Ga4Al2As3Sb3 [P3m1] | DFT-PBEsol | atomic volume: 26 A^3/atom
BaTbPuO₆ [P3̄1c] | DFT (r2SCAN) (remark: 4f levels left out) | energy above the ground-state hull: 65 meV atom⁻¹ | ρ_calc: 6.64 g/cm^3 | total magnetization excluding 4f moments: 1 μB per formula unit
LaYMg₂Ag₄ [R3̄m] | DFT (r2SCAN) | G: 15.7 GPa | E: 43.3 GPa | Poisson's coefficient ν: 0.38 | ρ_calc: 6.51 g/cm^3 | bulk modulus of elasticity: 56.1 GPa | elastic anisotropy index Aᵁ: 1.3
Zr₂Ni₂Sn [P4/mbm] | DFT (r2SCAN) | ρλ product along the least favorable axis: 36.1 ×10⁻¹⁶ Ω m²
Cu [Fm-3m] | DFT (r2SCAN) | α_V/3 at 300 K: 14.7 ppm/°C | mean α_L (300–1000 K): 15.4 ppm/°C | direction-averaged linear thermal expansivity at 300 K from a full quasi-harmonic calculation: 16.1 ppm/°C | mode-averaged Grüneisen parameter ⟨γ⟩ at T = 300 K: 2.05 | thermal pressure coefficient at 300 K: 7.0 MPa/K | ZPE-induced relative change in equilibrium volume: 0.59 % of volume; vs experiment: linear thermal expansion coefficient 16.5 10⁻⁶/K (298 K, CRC Handbook value), Grüneisen parameter 2 (295 K, from tabulated expansion)
Li₂BaTcCl₈ [P1̄] | r²SCAN+rVV10 | atomic volume: 25 A^3/atom
Ba3CaHf2O8 [P-3m1] | DFT (r2SCAN) | calculated direct band gap: 4.395 eV
Al on GaSb(110) | DFT (r2SCAN) | γ_int: 0.91 J/m2